DFT results

* orthorhombic aluminium molybdate, point defect Nb_Mo, site 8d at 0.15 0.1 0.38: HSE06 E(0/−1) - E_VBM 1.33 eV, E_CBM - E(0/−1) 3.95 eV
* Zr2Rh4Ir2B (I4/mmm): r²SCAN calculated E_g 0.00 eV
* C16H12O2 (P21/c): HSE06+D3 calculated smallest direct gap 2.836 eV
* Ag3Ni2O4 (P63/mmc): r²SCAN ε_2 at 3 eV excluding the intraband (Drude) term 6.9, ε_2 at 5 eV excluding the intraband (Drude) term 5.0
* Co4Sn3Ge3Te6 (R-3), temperature: 300, bands: hse06, carriers: electrons, doping: 19: strained cells' levels (r2SCAN, without spin-orbit coupling) CBM deformation potential E_def 2.2 eV
* C18H16N4O2S (P1): r2SCAN + SOC magnitude of the valence-band spin splitting 0.00 meV, conduction-band spin splitting 1 meV
* Hf5Ru6Zn (Immm): r²SCAN principal component of the electric field gradient at the zinc site 0.08 ×10²¹ V/m², η of the EFG at Zn 0.67, abs(C_Q) for Zn 0.243 MHz, frequency of the uppermost Zn NQR line 0.068 MHz
* Ti6RhPt5 (C2/m): r²SCAN bulk elastic modulus 209 GPa
* C7H9N (C2/c): r2SCAN+rVV10 ΔH_f -0.07 eV per atom
* Cs3YU2Se6 (C2/m): HSE06 calculated smallest direct gap 1.10 eV
* orthorhombic CuGeO3 (Pmma): r2SCAN+D3(BJ) cell volume per atom 11.7 Å³/atom; vs experiment: volume 11.95 Å³/atom (diffraction)
* KCeAgTe3 (P21/m): r2SCAN+rVV10 energy above the convex hull 52 meV per atom, E_coh 3.76 eV per atom, density 5.52 g/cm3, formation energy per atom including spin-orbit coupling -1.101 eV per atom
* MnTaO3F (P-1): r2SCAN+U T_MF 11 K, Weiss constant θ -16 K, magnon bandwidth 1.3 meV, speed of the fastest magnons 0.79 km/s
* ZrMnGa (Amm2): r²SCAN Zr 4d contribution to N(E_F) in states per eV per Zr atom 0.95, Mn 3d contribution to N(E_F) in states per eV per Mn atom 0.59, Ga 4s contribution to N(E_F) in states per eV per Ga atom 0.028, Ga 4p contribution to N(E_F) in states per eV per Ga atom 0.20
* Ti3SnO8 (Cmmm): AFQMC on cohesion (with the RPA's size correction) E_coh (AFQMC) 6.15 eV per atom, correlation share of E_coh 43 %
* Fe2Co5Ni (I4/mmm): r²SCAN Re(ε) at 633 nm -8.7, imaginary part of the relative permittivity at 633 nm 23